Calculated properties

According to DFT (PBEsol), orthorhombic BaAg (No. 62) has a calculated density of 6.00 g cm⁻³ and a density of states at the Fermi level of 0.66 per eV per atom. As measured, BaAg (Pnma) has a density of 5.68 g/cm³ (FeB type, X-ray diffraction).
According to HSE06 hybrid DFT, tetragonal NiSi$_{5}$P$_{4}$ (No. 82) has a theoretical E$_{g}$ (direct) of 1.37 eV.
According to DFT (PBEsol), trigonal SnSi$_{3}$ (No. 156) (-0.8% biaxial strain in the (0001) plane) has a Debye temperature Θ$_{D}$ from the average sound velocity of 388.7 K.
According to PET-OMat-S+D3(BJ) (machine-learned potential), a free-standing 2D crystal of indium(II) telluride (two layers, parallel, Te over a hollow) has an interlayer binding energy E$_{b}$ of the two sheets of 0.307 J/m^2.
At the r2SCAN meta-GGA level, LuYCo4 (F-43m) shows a net magnetization of 0.7 Bohr magnetons per atom.
According to PET-OMat-S (machine-learned potential), trigonal cadmium metaarsenate (No. 162) has a wavenumber of the lowest-lying optical phonon at the Brillouin zone centre (negative if imaginary) of 123.5 cm⁻¹, a direction-averaged lattice contribution to the thermal conductivity at 300 K of 8.797 W/m·K, a phonon thermal conductivity perpendicular to the c-axis at 300 K of 11.03 W/m·K, a κ$_{L}$ along the c axis at 300 K of 4.322 W/m·K and a κ$_{l}$,avg (300 K, no isotope scattering) of 8.899 W/m·K.
At the r2SCAN meta-GGA level, orthorhombic Li$_{8}$Fe$_{3}$N$_{6}$ (No. 72) shows a highest magnetic moment on any atom of 2.97 Bohr magnetons, a saturation magnetization of 0.00 T and an energy advantage of parallel spin alignment over the best alternative arrangement of -545 meV per magnetic atom.
According to r2SCAN meta-GGA, monoclinic Na$_{3}$Y$_{2}$GaO$_{6}$ (No. 12) has a volume of 13 A^3/atom.
According to r2SCAN meta-GGA, Cu3Si (Pm-3m) has a calculated density of 7.81 g cm⁻³, an atomization energy per atom of 4.13 eV per atom and a density of states at the Fermi level of 0.269 per eV per atom.
At the DFT (PBE) level, CuAl2-type iron digermanide shows a calculated density of 7.72 g cm⁻³, a formation energy with respect to competing phases of 28 meV per atom, an atomization energy per atom of 4.19 eV per atom and a density of states at the Fermi level of 0.30 per eV per atom. In experiments on it, the density is 7.7 g/cm³ (tetragonal).
At the DFT (PBEsol) level, cubic zinc monoxide (No. 216) (+1.5% biaxial strain in the (001) plane) shows a volume of 12 A^3/atom. In the lab, unstrained ZnO (P63mc) shows a volume of 11.90 Å³/atom (293 K, diffraction).
According to PBEsol, harmonic, Tm2MgGe2 (P4/mbm) has a highest phonon frequency calculated with PBEsol of 266 cm⁻¹, a most negative phonon frequency (PBEsol, 0 if no imaginary modes) of 0 cm⁻¹, a lowest Γ-point optical phonon frequency (PBEsol, negative if imaginary) of 76 cm⁻¹, a normalized first moment of the Ge partial phonon DOS (PBEsol) of 163 cm⁻¹, a Ge RMS thermal displacement per Cartesian direction at 298 K from PBEsol of 0.075 Å and a Ge RMS thermal displacement per Cartesian direction at 0 K from PBEsol of 0.0398 Å.
According to r2SCAN meta-GGA, orthorhombic Ca$_{2}$Pt$_{2}$Cd (No. 71) has a volume of 22 A^3/atom.
At the r2SCAN meta-GGA level, tetragonal BaCdBi$_{2}$ (No. 139) shows a calculated density of 8.07 g cm⁻³, a formation energy with respect to competing phases of -13 meV per atom, an atomization energy per atom of 2.58 eV per atom and a density of states at the Fermi level of 0.15 per eV per atom. Measurements on it find a density of 8.27 g/cm³ (SrZnBi2 type, single crystal, X-ray density, X-ray diffraction).
According to r2SCAN meta-GGA, hexagonal LaPdP (No. 187) has a calculated density of 7.22 g cm⁻³, a formation energy with respect to competing phases of 13 meV per atom, an atomization energy per atom of 5.23 eV per atom and a density of states at the Fermi level of 0.27 per eV per atom.
According to DFT (PBE), orthorhombic perovskite lanthanum vanadium trioxide has a calculated density of 6.51 g cm⁻³, a formation energy with respect to competing phases of -18 meV per atom, an atomization energy per atom of 6.71 eV per atom and a density of states at the Fermi level of 0.45 per eV per atom.
According to r2SCAN meta-GGA, monoclinic CoRhGe$_{2}$ (No. 11) has a modulus of rigidity of 81 GPa and an elastic modulus (E) of 208 GPa.
At the r2SCAN meta-GGA level, orthorhombic ScHf$_{3}$Ni$_{2}$ (No. 42) shows a spectral width of the hyperbolic region of 0.00 eV, a C* of 4, a lightness L* of 80, a CIELAB a* of 3, a b* value of 3 and a minimum plasma energy over polarizations of 2.89 eV.
According to DFT (PBEsol), tetragonal Ge$_{2}$Si (No. 141) (+2% biaxial strain in the (001) plane) has a lattice constant a of 4.041 Å, a c of 16.49 Å, a calculated density of 4.275 g cm⁻³, an average nearest-neighbor distance ⟨d$_{NN}$⟩ of 2.430 Å, a d$_{min}$(Ge–first shell) of 2.430 Å and a longest Ge bond length in the first coordination shell of 2.471 Å.
At the PET-MAD-S 1.6 (machine-learned potential) level, rhombohedral KRhO$_{2}$ (No. 166) shows a volume of 13 A^3/atom.
According to r2SCAN meta-GGA, orthorhombic LiMgCd (No. 62) has a flat-surface absorptance averaged over the solar spectrum of 25 %, a Q$_{LSP}$ (−ε′/ε″) at 250 nm of 2.77, a 250 nm reflectivity of 76 %, a T$_{vis}$ (daylight, 10 nm thick film) of 17 % and a ΔR between polarizations at 250 nm of 3 points.
At the PBEsol+D3 level, AlB3N4 (Imm2) (at 8 GPa) shows a theoretical minimum direct band gap of 2.979 eV.
At the derived from perturbation theory for the dielectric response (r2SCAN) level, rhombohedral CsNi$_{2}$Se$_{3}$ (No. 166) shows a largest principal refractive index of 4.04 and an average Born effective charge of Ni of 0.34 e.
According to r2SCAN meta-GGA, tetragonal Mn$_{2}$Fe$_{2}$PdZn (No. 129) has a calculated density of 8.03 g cm⁻³, a formation energy with respect to competing phases of 47 meV per atom, an atomization energy per atom of 3.73 eV per atom and a density of states at the Fermi level of 0.54 per eV per atom.